In experiments on NbO4Sc (monoclinic wolframite-type, P2/c), the band gap is 4.8 eV (powder, UV-vis diffuse reflectance). According to GW (G0W0@LDA), NbO4Sc (Cmmm) has a calculated E_gap of 3.55 eV.
At the r2SCAN meta-GGA level, AlC2Zr (R-3m) shows a basal-plane ρe-ph at 300 K of 20.28 μΩ·cm, a c-axis electron-phonon resistivity at 300 K of 25.14 μΩ·cm, a λe-ph of 0.684 and an electronic mean free path ℓ at 300 K of 4.173 nm.
According to PBE+D3(BJ), ordered Ge1.5Si1.5N4 (R-3m) has a harmonic mean of the directional hole effective masses of 0.634 m₀.
At the DFT (PBE) level, CuIr (Pmmn) shows a density of states N(E) averaged over approximately EF ± 0.2 eV of 1.033 states/eV per atom and an average electron speed at the Fermi level of 2.848 10⁵ m/s.
At the HSE06 hybrid DFT level, O6Ra2TaTi (Fm-3m) shows a calculated E_gap of 1.65 eV.
At the r2SCAN+rVV10 level, AgCsS (Cmcm) shows a dn_avg/dP of 44.98 10⁻³ per GPa, a stress-optical constant C_max of 29.5 per TPa, a largest longitudinal-mode acousto-optic figure of merit of 86.13 10⁻¹⁵ s³/kg and a highest value of the Brillouin figure n⁷p²/(ρv) of 814.8 10⁻⁹ m² s/kg.
According to r2SCAN meta-GGA, BaMgH4 (Cmcm) has a mass density of 3.39 g/cc, a decomposition energy (negative if stable) of 5 meV/atom and a cohesive energy (E_coh) of 2.69 eV atom⁻¹.
Measurements on LaB6 (Pm-3m) find a linear thermal expansion coefficient of 6.4 10⁻⁶/K (293 to 1073 K) and a linear thermal expansion coefficient of 6.4 10⁻⁶/K (cubic, ceramic). At the PET-MAD, quasi-harmonic to first order (on a structure that the potential relaxed and DFT didn't) level, LaB6 (Pm-3m) shows an average linear thermal expansion coefficient at 300 K (machine-learning potential) of 8.8 ppm/°C, a MLIP-predicted mean CLTE, 300 K to 1000 K of 11.3 ppm/°C, an average Grüneisen parameter at 300 K from a machine-learning potential of 1.41, a MLIP-predicted coefficient of thermal expansion αa at 300 K of 8.8 ppm/°C, a coefficient of thermal expansion in the b direction at 300 K calculated with a machine learning interatomic potential of 8.8 ppm/°C and a thermal expansion coefficient along the c axis at 300 K from a machine-learned potential of 8.8 ppm/°C.
At the r2SCAN, of the electrons alone, at long wavelengths level, Ba3S7Zr2 (I4/mmm) shows a Δn of 0.123 and an optical refractive index of 2.661.
At the DFT-LDA level, AlGaInP3 (Imm2) ((001) in-plane biaxial strain of +2%) shows a calculated E_gap of 1.07 eV.
According to r2SCAN meta-GGA, SmMnC2 (Amm2) has a mass density of 7.08 g/cc, a decomposition energy (negative if stable) of -30 meV/atom and a DOS at the Fermi level of 0.29 per eV per atom.
At the DFT-LDA level, Al2NP (R3m) shows a min. optical phonon freq. at Γ (imag. as negative) of 79.28 cm⁻¹.
At the r2SCAN meta-GGA level, HfRhZr (Fmmm) shows an E_form of -0.59 eV atom⁻¹.
According to TPSS, ordered GaSb0.75As0.25 (P-43m) has a density of states N(E) averaged over approximately EF ± 0.4 eV of 0.040 states/eV per atom.
When CdO3Sn (Pnma) is measured, the optical gap is 3.0 eV (at an unstated temperature). According to HSE06 hybrid DFT, orthorhombic CdO3Sn has a calculated E_gap of 2.61 eV.
According to PET-OMAD-S (machine-learned potential), HfZrTiN3 (Imm2) has a min. optical phonon freq. at Γ (imag. as negative) of 151.9 cm⁻¹.
At the PBE+D3 level, a neutral tellurium vacancy (VTe) (site 3 of 5) in ordered AsSbSe0.5Te2.5 (Cm) (30-atom supercell, elemental reference states) (remark: doubtful: it includes the strain energy of another functional's geometry) shows a formation energy E_f of 1.52 eV.
According to r2SCAN+rVV10, Cl2Cr3S2 (P-1) has a net magnetization of 0.00 μB/atom.
At the r2SCAN+rVV10 level, Sr2CoO2Cl2 (I4/mmm) shows a net magnetization of 0.00 μB/atom.
According to DFT (PBEsol), La2Te2S (P-3m1) has a calculated E_gap of 0.84 eV.
According to r2SCAN meta-GGA, Cu2Mg3Sb3 (Imm2) has a net magnetization of 0.00 μB/atom.
According to HSE06 hybrid DFT, LiN2Ta (I4_1/amd) has a calculated E_gap of 0.77 eV.
At the r2SCAN meta-GGA level, GeO4Ti (P2_12_12) shows a hydrostatic piezoelectric charge coefficient of 0.0 pC/N, a largest shear component of the piezoelectric tensor dij of 11.5 pC/N and a max. thickness-shear k² of 3.2 %.
At the r2SCAN meta-GGA level, CaF5Ga (C2/c) shows a calculated min. direct gap of 6.97 eV.